First-principles data

GGA-PBE predicts that Mo2Ni3Ga2B2 (space group Cmmm, No. 65) has a bulk modulus of 200 GPa.
RPBE predicts that the (112) surface of LaRuCuSn2 (space group P4/nmm) (remark: on (112), nearest to Ru) has a barrier to splitting gaseous H2 in RPBE of 0.28 eV, a transition-state energy for splitting H2 in RPBE of 0.28 eV and an energy of H2's fragments side by side in RPBE of -0.54 eV.
r2SCAN+rVV10 gives YAgSb2 (space group P4/nmm) a formation energy of -0.72 eV/atom.
r2SCAN+rVV10 gives LiCl2 (space group P42/mnm, No. 136) a formation energy of -1.15 eV/atom.
r2SCAN+U fit to orders, Monte Carlo gives Ni4CoO5 (space group I4/m, No. 87) (transition: Néel) a Néel temperature by the fit to orders of 332 K.
r²SCAN gives D022 TiAl3 (space group I4/mmm) a resistivity at 300 K of 9.5 μΩ cm. Experiment gives TiAl3 (I4/mmm) a resistivity of 20 μΩ cm (film, approximate value).
PBEsol with the coupling to phonons gives LiYPt2As2 (space group P63/mmc) a Sommerfeld coefficient γ of 8.41 mJ/(mol K²).
VASP (PBEsol with hybrid band edges) gives gallium-doped germanium with a dopant concentration of 10^20.45 cm⁻³, grown at 700 °C under a hydrogen partial pressure of 10^−4 bar and subsequently annealed at 600 °C a log10 of the holes per cm³ of 20.45 and an acceptor level of 0.00817 eV.
a learned potential, harmonic, on a structure that the potential relaxed and DFT didn't predicts that SnTeF6 (space group Fdd2, No. 43) has a lowest optical phonon at Γ (negative if imaginary) by a learned potential of 22 cm⁻¹, a highest phonon at Γ without the LO shift by a learned potential of 675 cm⁻¹, a lowest phonon among the waves that double the cell (negative if imaginary) by a learned potential of 23 cm⁻¹, a most imaginary phonon (negative, or 0 if there is none) by a learned potential of 0 cm⁻¹, a top of the phonon spectrum by a learned potential of 675 cm⁻¹ and a mean phonon frequency by a learned potential of 242 cm⁻¹.
BEEF-vdW gives AlGeSbO6 (space group P312, No. 149) (compare: structure) a formation energy in BEEF-vdW of -1.838 eV per atom, a spread of the formation energy over BEEF-vdW's ensemble of 0.225 eV per atom, a spread of the energy above the lower structure in its try's report of 10 meV per atom and a share of the ensemble in which it lies below the lower structure in its try's report of 0.0 %.
r2SCAN+rVV10 gives NaPt2Se3 (space group R-3m, No. 166) a lowest optical vibration of 63 cm⁻¹, a highest vibration at Γ, with the longitudinal shift of 232 cm⁻¹ and a frequency of Na in step with its own copies of 117 cm⁻¹.
HSE06 gives λ-tantalum pentoxide a calculated least direct gap of 3.75 eV. Experimentally, Ta2O5 (Amm2) has a band gap of 4.0 eV (powder, diffuse reflectance).